Task: estimate the rev-vdW-DF2 result for BiSeBr in R3m.
Answer: calculated bandgap energy 1.21 eV
When BiSeBr (Pnma) is measured, the optical gap is 1.54 eV (light polarised E perpendicular to c).

Task: estimate the vdW-DF2 result for WTe2 in Pmn21.
Answer: calculated bandgap energy 0.00 eV
In experiments on WTe2 (1T' monolayer, Pmn21), the band gap is 0.06 eV (monolayer, film, doped, ARPES).